Computed values

Ga3 K1 (#119) by r²SCAN → average volume per atom 23.8 A^3/atom [experiment: volume = 24.30 Å³/atom (diffraction)]
In2TeSe (P3m1), sheet, 1 layer by SevenNet-0+D3(BJ) (machine-learned potential) → cleavage energy E$_{cl}$ 0.32 J m⁻²